Simulation summary

With GGA-PBEsol, we obtain for pyrite palladium diselenide (-1% uniaxial strain along [010]) a volume of 19.4 Å³/atom. In experiments on unstrained PdSe2 (Pbca), the volume is 21.20 Å³/atom (diffraction).
Calculations on the (011) surface of In3SbTe2 in Immm (ending in half a plane of In over Te, In and Sb) with r2SCAN+rVV10 yield a surface energy of 0.51 J/m2.
Calculations on Cs2InCrF6 in Fm-3m with r2SCAN+U yield a largest spin moment within a sphere of 2.43 μB.
Calculations on potassium niobate in #38 (+3.38% shear strain between [001] and [100]) with vdW-DF3-opt2 yield an energy relative to the unstrained cell of 3.679 meV/atom and a shear stress of 2.795 GPa.
Calculations on Zr3Fe2Co in P4/mmm with r²SCAN yield a unscreened plasma energy of free electrons of 4.93 eV, a least unscreened plasma energy over polarisations of 4.68 eV, a lowest plasmon of 17.60 eV, a sunlight absorbed by an opaque piece of 45 %, a daylight through a 10 nm film of 21 % and a width of hyperbolic range of 0.00 eV.
Calculations on a SnSe (100) (Pnma)/rhombohedral RbDyO₂ (101̄4) junction with r2SCAN+rVV10 yield a work of separation of 0.54 J/m², a shortest distance across of 2.10 Å and an interface dipole of 1.75 eV.
With r²SCAN, we obtain for KCd₂Zn₂P₃ in #166 a gap slope with pressure of 76.2 meV/GPa, a theoretical gap slope with log volume of -3.76 eV, a theoretical least direct gap slope with log volume of -3.76 eV and a hydrostatic bulk modulus of 49.4 GPa.
With r²SCAN, we obtain for ordered Ta₀.₅Nb₀.₅Os₄ in #6 a density of 20.21 g/cm³, a cohesive energy of 7.94 eV/atom and a states at Fermi level of 0.805 per eV per atom.